Task: estimate the r2SCAN+rVV10 with HSE06 band edges result for zinc selenide (111)A [F-43m] covered by Ta3AlC2(0001) [P6_3/mmc] (remark: this method failed a lab check: a barrier's change between two metals on one substrate).
Answer: n-type barrier height 0.40 eV and p-type barrier height 1.94 eV

Task: estimate the r2SCAN+rVV10 result for the indium(101)–Ti-terminated Ti2AlN(0001) (211 MAX type) interface.
Answer: W_sep 3.00 J m⁻², min(W_sep, 2γ_metal) 1.03 J m⁻², wetting angle θ 0 deg and interlayer distance at the interface 2.33 Å

Q: What does r2SCAN+D3(BJ) give for triclinic CH3F2NOS (#2) (under 0.5 GPa)?
A: The cell length a is 4.999 Å, the b is 6.125 Å, the c is 6.818 Å, the ρ_calc is 2.003 g/cc, the ⟨dNN⟩ is 1.310 Å and the shortest center-to-vertex distance in the O coordination polyhedron is 1.415 Å.
Measurements on CH3F2NOS (P-1) find a = 5.22, b = 6.383, c = 7.041 Å (single crystal, 140 K, single-crystal X-ray diffraction, on the paper's own axes).

Task: estimate the HSE06 hybrid DFT result for a complex of the H interstitial and a substitutional Y impurity at the Al site (H_i–Y_Al) in w-aluminum nitride.
Answer: metastable ε(+/0) − Ev 4.68 eV, metastable Ec − ε(+/0) 0.92 eV, metastable ε(0/−) − Ev 2.12 eV and metastable Ec − ε(0/−) 3.48 eV

Q: What does r2SCAN with spin–orbit coupling give for tetragonal AgAuGa2Se4 (#82)?
A: The spin splitting of the valence band is 12 meV, the spin-splitting parameter α of the valence band is 0.27 eV Å, the spin-splitting energy ΔE (CB) is 7 meV and the CB spin-splitting coefficient α is 0.66 eV Å.

Q: What does r2SCAN+rVV10 shifted to the HSE06 gap give for monoclinic C4H9CdCl3N2O (#14)?
A: The threshold energy for direct absorption of 1 per micrometer is 5.65 eV, the theoretical optical absorption onset relative to Eg is 0.23 eV, the threshold energy for direct absorption of 10 per micrometer is 5.68 eV, the direct-transition absorption coefficient α(589 nm) is 0.00 per μm and the ideal PCE at 0.5 μm absorber thickness (direct transitions only) is 0.0 %.

Q: What does r2SCAN+rVV10 give for orthorhombic Ce2Se3Te (#28)?
A: The principal EFG component Vzz at the Te site is 70.8 ×10²¹ V/m² and the tellurium electric field gradient (EFG) asymmetry parameter is 0.01.

Q: What does HSE06 hybrid DFT give for triclinic LiO6VW (#2)?
A: The theoretical minimum direct band gap is 4.46 eV.

Task: estimate the r2SCAN with spin–orbit coupling result for holes in the valence band of thenardite (sodium sulfate) (remark: The holes are so heavy that they may hop rather than move in bands, which the calculation assumes).
Answer: maximum PF/τ at 300 K 14 ×10¹⁰ W/(m K² s), maximum PF/τ at 600 K 15 ×10¹⁰ W/(m K² s) and maximum PF/τ at 900 K 15 ×10¹⁰ W/(m K² s)

Q: What does r2SCAN meta-GGA give for monoclinic AsFe2Pd8 (#12)?
A: The ρλ product along the least favorable axis is 19.5 ×10⁻¹⁶ Ω m² and the spin polarization of the current is 47 %.

Task: estimate the Stillinger-Weber (force field) result for CdZn2SeTe2 (Imm2).
Answer: maximum zone-centre vibrational frequency of the computational cell 300.8 cm^-1

Task: estimate the r2SCAN meta-GGA result for orthorhombic AgNi2Sr6 (#71).
Answer: average Bader volume of Sr 28.3 Å^3, average Bader volume of Ni 37.2 Å^3 and average Bader volume of Ag 59.9 Å^3

Q: What does r2SCAN+rVV10 give for monoclinic CuNa2Sb2 (#12)?
A: The CIE 1976 lightness is 66, the CIELAB a* is 5, the color parameter b* is -6 and the C* is 8.

Q: What does r2SCAN meta-GGA give for hexagonal CaSn6Sr (#187)?
A: The principal EFG component Vzz at the Sr site is 2.57 ×10²¹ V/m², the strontium electric field gradient (EFG) asymmetry parameter is 0.00, the Sr quadrupolar coupling constant CQ (absolute value) is 18.9 MHz, the highest zero-field quadrupole resonance frequency of the Sr nuclei is 3.16 MHz, the principal EFG component Vzz at the Ca site is 0.83 ×10²¹ V/m² and the calcium electric field gradient (EFG) asymmetry parameter is 0.00.

Task: estimate the r2SCAN with HSE06 band edges result for a substitutional Cl impurity at the S site (ClS) in monoclinic Cu10S13Te4 (#8) (4b site (0.37, 0.37, 0.52)) (remark: further charges may be stable).
Answer: emission FWHM at 300 K for hole capture in charge state -1 0.17 eV

Task: estimate the r2SCAN meta-GGA result for triclinic AgGa6Sn (#2).
Answer: closest Ag–Ga contact distance 2.65 Å, dNN(Ga–Ga) 2.71 Å and closest Ga–Sn contact distance 2.87 Å

Q: What does BLYP give for Ba2YInTe5 (Cmc21)?
A: The formation energy from the elements is -1.40 eV per atom.

Task: estimate the r2SCAN+rVV10 result for SrCuScTe3 (P21/m).
Answer: Cu quadrupolar coupling constant CQ (absolute value) 6.77 MHz, highest zero-field quadrupole resonance frequency of the Cu nuclei 3.44 MHz, principal EFG component Vzz at the Sc site -0.93 ×10²¹ V/m², scandium electric field gradient (EFG) asymmetry parameter 0.13, Sc quadrupolar coupling constant CQ (absolute value) 4.97 MHz and highest zero-field quadrupole resonance frequency of the Sc nuclei 1.06 MHz

Q: What does band alignment in G0W0 (on r2SCAN's bands) give for the (010) surface of monoclinic Bi5KNb4O18 (#8) (remark: from the mean of two faces 2.6 eV apart)?
A: The E_vac − E_VBM (G0W0, lowest-energy surface) is 6.63 eV and the surface electron affinity χ at the G_0W_0 level is 2.40 eV.

Q: What does r2SCAN+rVV10 give for YPSe3S (P-1)?
A: The elastic constant C45 is 0.5 GPa, the elastic constant C46 is -2.3 GPa and the elastic constant C56 is 2.8 GPa.

Task: estimate the r2SCAN meta-GGA result for monoclinic LiN2NaTi (#12).
Answer: principal EFG component Vzz at the Na site -1.66 ×10²¹ V/m², sodium electric field gradient (EFG) asymmetry parameter 0.35, Na quadrupolar coupling constant CQ (absolute value) 4.16 MHz, highest zero-field quadrupole resonance frequency of the Na nuclei 2.12 MHz, principal EFG component Vzz at the Li site 0.069 ×10²¹ V/m² and lithium electric field gradient (EFG) asymmetry parameter 0.23

Task: estimate the r2SCAN meta-GGA result for the (11-20) surface of Zr2NiAl3 (R-3m).
Answer: E_surf 1.97 J m⁻²

Q: What does r2SCAN meta-GGA give for monoclinic AlCaIrZn (#12)?
A: The density of states at the Fermi energy including spin-orbit interaction is 0.49 per eV per atom and the cohesive energy with SOC is 3.96 eV per atom.

Task: estimate the r2SCAN meta-GGA result for hexagonal perovskite RbMgH3 (P63/mmc).
Answer: mh* (ab plane) 1.1 m_0 and hole eff. mass (c direction) 0.80 m_0